Compound & Symmetry & Case & Theory & Remark & ω_max(Γ) [cm^-1] & lab value \\
\hline
CdNi2AuN & No. 123 & - & HSE06 & without LO-TO splitting & 588 & - \\
Fe2Pd3Ni3 & No. 47 & - & MACE-MPA-0 (machine-learned potential) & without LO-TO splitting & 231 & - \\
CdInBiTe & No. 160 & - & SevenNet-0+D3(BJ) (machine-learned potential) & without LO-TO splitting & 149 & - \\
HfZrNbSb & No. 139 & - & PBEsol & without LO-TO splitting & 210 & - \\
Ba3Sb2P & P-62m & - & r²SCAN+rVV10 & without LO-TO splitting & 374 & - \\
wurtzite CdO & No. 186 & - & LDA & without LO-TO splitting & 445 & CdO (rocksalt, Fm-3m): highest zone-centre phonon 262 cm⁻¹ (infrared measurements) \\
Ti4NiAu & No. 123 & - & PET-OMat-S (machine-learned potential) & without LO-TO splitting & 308 & - \\
Mn(AsF6)2 & No. 122 & - & r²SCAN+U & without LO-TO splitting & 765 & - \\
Cu2HgPbS4 & No. 121 & - & PET-MAD-S 1.6 (machine-learned potential) & without LO-TO splitting & 297 & - \\
K3SbTe3 & P213 & - & r²SCAN+rVV10 & without LO-TO splitting & 171 & - \\
Li2SiSe3 & Cc & - & PBEsol & without LO-TO splitting & 472 & - \\
CuScS2 & No. 156 & - & r²SCANh & without LO-TO splitting & 374 & - \\
NiAu3 & No. 123 & -1.5% isotropic strain within the (001) plane & EAM (force field) & without LO-TO splitting & 195 & - \\
C2F6Hg2O6S2 & P-1 & at 6 GPa & rVV10 & doubtful: the cell isn't fully relaxed; without LO-TO splitting & 1181 & - \\
HfS2 & - & ultrathin sheet & CHGNet 0.3.0 (machine-learned potential) & without LO-TO splitting & 292 & - \\
Ca11Fe2N10 & No. 8 & - & r2SCAN & without LO-TO splitting & 821 & - \\
RbCsO6 & No. 65 & - & AM05 & without LO-TO splitting & 1344 & - \\
Au2InGaSe4 & No. 82 & - & r²SCAN+rVV10 & has imaginary modes; without LO-TO splitting & 234 & - \\
Pb2CdSnSe4 & No. 160 & - & HSE06 & without LO-TO splitting & 161 & - \\
Na2Si2S5 & No. 63 & - & r2SCAN & without LO-TO splitting & 620 & - \\
Cs2Ca2SbBi & No. 99 & - & HISS+SOC & without LO-TO splitting & 189 & - \\
P2S2Se & No. 166 & - & PET-OMat-S+D3(BJ) (machine-learned potential) & without LO-TO splitting & 385 & - \\
LiGa2PSe2 & No. 119 & - & PET-OMAD-S (machine-learned potential) & without LO-TO splitting & 389 & - \\
C5P4 & No. 161 & external pressure of 1.5 GPa & rVV10 & without LO-TO splitting & 1495 & - \\
Ca2PI & R3m & - & PET-OMAD-S (machine-learned potential) & without LO-TO splitting & 258 & - \\
WC-type MoN & P-6m2 & - & HSE06 & without LO-TO splitting & 523 & - \\
Sr3Fe2TeO9 & P-3c1 & - & r²SCAN+U & has imaginary modes; without LO-TO splitting & 765 & - \\
Ba2GeO4 & No. 139 & - & rigid-ion Morse (force field) & without LO-TO splitting & 676 & - \\
ZnInAsTe & R3m & - & r²SCANh & without LO-TO splitting & 228 & - \\
Ga2PAs & No. 156 & lattice parameters set to In2PAs values & r2SCAN & without LO-TO splitting & 288 & - \\
Ga2Se2Te & No. 166 & - & LDA & without LO-TO splitting & 228 & - \\
CaYAl3O7 & No. 35 & - & r2SCAN & has imaginary modes; without LO-TO splitting & 942 & - \\